Computed values

## rock-salt AgBr (Fm-3m)
r2SCAN+rVV10 results
calculated band gap: 1.19 eV
experimental value: band gap 2.69 eV (4.2 K, optical absorption)

## WVO4 (P2/m)
r²SCAN results
calculated band gap: 0.00 eV

## θ-NTa, uniaxial strain ε = +0.75% along [1-100]
LDA (VWN) results
calculated band gap: 0.00 eV
experimental value: unstrained NTa (ε, hexagonal B35): band gap 0 eV (a metal, no gap)

## BiCaIO2 (Cmcm)
HSE results
calculated band gap: 3.79 eV